compound & symmetry & system & method & result & experiment \\
\hline
Cs6OTe2 & Fm-3m & temperature: 300 & PET-OMAD, anharmonic (SCPH), at 300 K (on a structure that the potential relaxed and DFT didn't) & volume at 300 K by SCPH in a learned potential 42.17 Å³ per atom; vibrational entropy at 300 K by SCPH in a learned potential 505.8 J/(mol K) & - \\
akimotoite (magnesium metasilicate) (MgSiO3) & R-3 & - & GGA-PBEsol & mean linear thermal expansion coefficient at 300 K 6.564 10⁻⁶/K; thermal expansion coefficient across the c axis at 300 K 5.620 10⁻⁶/K; thermal expansion coefficient along the c axis at 300 K 8.453 10⁻⁶/K; mean Grüneisen parameter at 300 K 1.308; heat capacity at constant pressure at 300 K 80.50 J/(mol K); entropy at 298.15 K 54.70 J/(mol K) & linear thermal expansion coefficient 8.13 10⁻⁶/K (298 to 876 K, X-ray cell volumes), linear thermal expansion coefficient 10 10⁻⁶/K (ilmenite, along c, 298 to 876 K), heat capacity 77 J/(mol K) (300 K, smoothed fit to three published calorimetric data sets), standard entropy 53.7 J/(mol K) (298.15 K, thermal relaxation calorimetry); MgSiO3 (orthorhombic): Grüneisen parameter 0.926 (298 K, from measured expansion, bulk modulus and heat capacity) \\
Pt & Fm-3m & - & GGA-PBEsol & mean linear thermal expansion coefficient at 300 K 8.155 10⁻⁶/K; mean Grüneisen parameter at 300 K 2.554; heat capacity at constant pressure at 300 K 25.75 J/(mol K); entropy at 298.15 K 40.47 J/(mol K) & linear thermal expansion coefficient 9 10⁻⁶/K (fcc, 293 K), Grüneisen parameter 2.54 (derived from expansion, compressibility and heat capacity), heat capacity 25.9 J/(mol K) (fcc, 293 K), standard entropy 9.95 cal/(mol K) (Ag type (fcc), 298 K) \\
B2 cobalt aluminide (CoAl) & - & at 3 GPa & GGA-PBEsol & mean linear thermal expansion coefficient at 300 K 8.433 10⁻⁶/K; mean Grüneisen parameter at 300 K 1.629; heat capacity at constant pressure at 300 K 43.48 J/(mol K); entropy at 298.15 K 41.06 J/(mol K) & CoAl (cubic, Pm-3m) at ambient pressure: standard entropy 54.4 J/(mol K) (298 K) \\